HfZn4 (Imma) was studied in r²SCAN (remark: metallic, and in good metals electrons carry most of the heat), where its B/G ratio equals 2.28, its P-wave velocity VP equals 4.26 km s⁻¹, its shear wave velocity equals 2.24 km s⁻¹, its vm equals 2.50 km s⁻¹, its Debye temperature equals 298 K and its lower limit of lattice thermal conductivity equals 0.78 W/m-K.
Within r²SCAN, tetragonal YRhInAl4 (#123) is found to have a n(Y 4d) per atom summed over filled states of 2.6, an occupied Y 4d band centre relative to EF of -2.56 eV, a n(Rh 4d) per atom summed over filled states of 8.5, an occupied Rh 4d band centre relative to EF of -3.51 eV, a n(In 5s) per atom summed over filled states of 1.0 and an occupied In 5s band centre relative to EF of -6.22 eV.
monoclinic YScC (#12) was studied in r2SCAN+rVV10, where its closest Sc–C contact distance equals 2.28 Å and its closest Y–C contact distance equals 2.47 Å.
stannite Cu2MnGeSe4 was studied in r²SCAN, where its electron effective mass mn* (density of states) equals 0.15 m_0, its effective conduction band density of states (300 K) equals 1.4e+18 cm⁻³, its energy of the next same-spin conduction band above the lowest conduction band equals 1.04 eV, its valence-band hole effective mass equals 1.1 m_0, its density of states effective mass of holes equals 2.3 m_0 and its 300 K effective density of valence-band states NV equals 8.5e+19 cm⁻³.
La3TaO7(100) covered by Cu3TaS4(100) was studied in r2SCAN+rVV10, where its shortest interfacial contact distance equals 1.93 Å.
Rb2K2AgAuSb2 (Pm) was studied in PET-MAD-S 1.6 (machine-learned potential), where its G_Hill equals 9.18 GPa, its E_Hill equals 23.54 GPa, its ν_VRH equals 0.282, its isotropic aggregate VP equals 2.561 km s⁻¹, its transverse elastic wave velocity in the polycrystal equals 1.411 km s⁻¹ and its θD from the mean sound velocity equals 141.9 K.
Within r2SCAN+rVV10, Cs4HCl2F (P2/m) is found to have a main component Vzz of the EFG tensor at H of -0.026 ×10²¹ V/m², a quadrupole asymmetry parameter for hydrogen of 0.27, a size of the H NMR quadrupolar coupling CQ of 0.0018 MHz, a frequency of the uppermost H NQR line of 0.0015 MHz, a main component Vzz of the EFG tensor at F of 0.131 ×10²¹ V/m² and a quadrupole asymmetry parameter for fluorine of 0.66.
Within r2SCAN+rVV10 with HSE06 band edges, Pnma GeSe(100) on C2/m Lu2Si2O7(010) is found to have a valence band offset ΔEv (positive if lower in Lu2Si2O7) of 2.90 eV and a conduction band offset ΔEc (positive if lower in Lu2Si2O7) of -2.49 eV.
orthorhombic TbPd2Ga (#62) was studied in r²SCAN, where its elastic stiffness constant C11 equals 138 GPa, its elastic stiffness constant C12 equals 114 GPa, its elastic stiffness constant C13 equals 95.2 GPa, its elastic stiffness constant C22 equals 198 GPa, its elastic stiffness constant C23 equals 86.9 GPa and its elastic stiffness constant C33 equals 157 GPa.
Within r²SCAN, rhombohedral BaRh2Ga (#166) is found to have a n(Ba 5p) per atom summed over filled states of 6.0, an occupied Ba 5p band centre relative to EF of -13.81 eV, a n(Rh 4d) per atom summed over filled states of 8.5, an occupied Rh 4d band centre relative to EF of -2.44 eV, a n(Ga 4s) per atom summed over filled states of 1.3 and an occupied Ga 4s band centre relative to EF of -6.85 eV.
Within HSE06+D3, hexagonal PbTaSe2 (#187) is found to have a lattice parameter a of 3.383 Å and a lattice parameter c of 9.256 Å. Measurements on PbTaSe2 (P-6m2) find a = 3.447, c = 9.353 Å (295 K, powder X-ray diffraction).
trigonal Sr3MgNb2O9 (#164) was studied in r²SCAN, where its effective mass of electrons in the (001) plane equals 0.80 m_0 and its effective electron mass in the c direction equals 1.1 m_0.
Within r2SCAN+rVV10, orthorhombic Y4NiTe3 (#65) is found to have a computed band gap of 0.0 eV.
Within r²SCAN, YZnGa (P63/mmc) is found to have a mean atomic volume of 20 Å^3/atom.
Within r²SCAN, monoclinic RbCuAl(PO4)2 (#14) is found to have a closest P–O contact distance of 1.52 Å, a closest Al–O contact distance of 1.79 Å, a closest Cu–O contact distance of 1.91 Å and a closest Rb–O contact distance of 2.97 Å.
hexagonal Mg5Zn2Al (#194) was studied in r²SCAN, where its Re εr at 633 nm wavelength equals -31 and its absorptive part ε2 of the complex permittivity for 633 nm light equals 44.
Y2ZnIn3 (Cm) was studied in GGA-PBEsol, where its lowest Γ-point phonon frequency excluding acoustic modes (imaginary reported as negative) equals 24.87 1/cm.
cubic NaBa2OsO6 (#225) was studied in r²SCAN, where its closest Os–O contact distance equals 1.88 Å, its closest Na–O contact distance equals 2.26 Å and its closest Ba–O contact distance equals 2.93 Å.
Within HSE, tetragonal In2GaAl2As5 (#119) (cell parameters taken from In2GaAl2P5) is found to have a computed band gap of 1.8 eV.
tetragonal MgMnRh4Ga2 (#123) was studied in r2SCAN + SOC, where its m_orb(Rh) for M ∥ b equals -0.010 Bohr magnetons and its μ_orb of Rh (spins ∥ c) equals -0.004 Bohr magnetons.
C12H12FNO3 (P-1) was studied in r2SCAN+rVV10, where its elastic stiffness constant C45 equals 1.5 GPa, its elastic stiffness constant C46 equals 0.3 GPa and its elastic stiffness constant C56 equals 6.1 GPa.
Within r²SCAN, tetragonal Y2MgRu2 (#127) is found to have an average interband ε₂ between 800 and 2500 nm of 37.
Within r²SCAN, InGaN2 (I-42d) is found to have an average In Bader charge of 1.53 e, an average Ga Bader charge of 1.64 e and an average N Bader charge of -1.59 e.
orthorhombic Sr2Pt4Zn5 (#69) was studied in r²SCAN, where its average Sr Bader charge equals 1.43 e, its average Pt Bader charge equals -1.10 e and its average Zn Bader charge equals 0.31 e.